Simulation summary

- Sn₄Ca₄Sr₃ [Immm, No. 71]: r2SCAN shifted to the HSE06 gap + spin-orbit coupling refractive index n along [100] at λ = 589 nm 3.78, refractive index along the b axis at 589 nm 4.78, nc(589 nm) 4.52
- Pd₄FeMn [Cmmm, No. 65]: r²SCAN modulus of rigidity 59.3 GPa, elastic modulus (E) 158 GPa, Poisson ratio 0.34, calculated density 10.2 g/cc, incompressibility K 162 GPa, universal elastic anisotropy index 1.0
- Al₉Co₄Sc₁₁ [Cmmm, No. 65]: r²SCAN Vzz(Co) 8.03 ×10²¹ V/m², quadrupole asymmetry parameter for cobalt 0.64, magnitude of the Co quadrupole coupling constant 81.6 MHz, highest nuclear quadrupole resonance frequency of cobalt 16.7 MHz
- In4Te3 [Pnnm], (010) surface, ending in Te over In, In and Te, from the bulk band edges: HSE surface electron affinity χ 4.06 eV
- wurtzite-stannite CZGeS, substitutional N impurity at the S site (NS), site 2a: 0 0.68 0.36: r2SCAN with HSE06 band edges (remark: further charges may be stable) (0/1−) acceptor level above the valence band 0.54 eV, (0/1−) acceptor level below the conduction band 1.23 eV
- SrLa4P5 [Immm]: r2SCAN+rVV10 per-atom electron population of the occupied La(5d) states 1.9, per-atom electron population of the occupied La(4f) states 0.2, band center ε_4f − EF of occupied La states -0.74 eV, per-atom electron population of the occupied P(3p) states 4.1, band center ε_3p − EF of occupied P states -1.04 eV
- NaTlPuBr6 [P-31c]: r2SCAN+U Vzz(Br) 12.6 ×10²¹ V/m², quadrupole asymmetry parameter for bromine 0.55, magnitude of the Br quadrupole coupling constant 94.1 MHz, highest nuclear quadrupole resonance frequency of bromine 49.4 MHz
- ErTlS₂ [R3̄m, No. 166], calculated at 300 K: r2SCAN+rVV10 median mean free path of heat-carrying phonons 11 nm, median vg of heat-carrying phonons 1.8 km/s, median phonon scattering time for heat-carrying modes 5.9 ps
- Lu6Ge4O17 [P2/c], Sb on Ge's site, site 4g at 0.28 0.08 0.23: HSE (1+/1−) transition level above the valence band 3.53 eV, (1+/1−) transition level below the conduction band 1.84 eV
- P63mc ZnO(11-20) on Pnna BiTaO4(010): r2SCAN+rVV10 work of separation W_sep 1.08 J/m2, shortest nearest-neighbour distance across the interface 2.03 angstrom, interface dipole potential 1.77 eV
- NiCoNbTiSi₂ [Pmn2₁, No. 31]: r²SCAN K0 211 GPa
- LaTeF [P6₃/mmc, No. 194], holes in the valence band: HSE06 + spin-orbit coupling maximum power factor per unit relaxation time (PF/τ) at room temperature 4.1 ×10¹⁰ W/(m K² s), maximum power factor per unit relaxation time (PF/τ) at 600 K 15 ×10¹⁰ W/(m K² s), maximum power factor per unit relaxation time (PF/τ) at 900 K 29 ×10¹⁰ W/(m K² s)
- BiAu₄Y [F4̄3m, No. 216]: r²SCAN ωp 1.37 eV, RMS Fermi velocity 3.49 ×10⁵ m/s, λ × ρ0 99.5 ×10⁻¹⁶ Ω m²
- PbAlSbO6 [P-31c]: r²SCAN mh* (ab plane) 17 m0, hole effective mass along the c axis 2.5 m0
- CuCo₄Sc₅ [P4/mmm, No. 123]: HSE average volume per atom 15.4 Å^3/atom
- Y3Ni2Cu4 [C2/m]: r²SCAN Y 4d partial density of states at the Fermi level per eV per Y atom 0.97, Ni 3d partial density of states at the Fermi level per eV per Ni atom 0.47, Cu 3d partial density of states at the Fermi level per eV per Cu atom 0.096
- Al₂Cu₂Se₃S [C2, No. 5]: r²SCAN conduction-band effective mass 0.19 m0
- HfSr₂Te₄ [Pbam, No. 55]: HSE calculated band gap Eg 1.01 eV
- PuNiLa₂O₈ [P1̄, No. 2]: r2SCAN+U size of the spin moment per nickel atom with spin-orbit interaction included 0.89 μB, size of the spin moment per plutonium atom with spin-orbit interaction included 0.93 μB, total ms (with SOC) 1.94 μB per formula unit
- Sn₆Au₂Pd, slab cut parallel to the (100) plane, ~10 Å thick, indexed on the ordered crystal's axes, outermost Sn replaced by Pb: HSE (remark: doubtful) density of states N(E) averaged over approximately EF ± 0.2 eV 0.426 states/eV per atom
- BiLaS [P4/nmm, No. 129]: HSE calculated band gap including spin-orbit coupling 0.00 eV
- double perovskite NbLaCa₂O₆: r²SCAN electron effective mass along b 1.3 m0, effective mass mn* for electrons 12° away from [101̄] 1.4 m0, me* at 24° from the ab-plane normal 1.7 m0
- monoclinic hafnium(IV) oxide [P2₁/c, No. 14]: r²SCAN K0 207 GPa; vs experiment: bulk modulus = 195 GPa (X-ray diffraction under pressure)
- Mn₂As₃P₅ [P1, No. 1]: HSE calculated band gap Eg 1.16 eV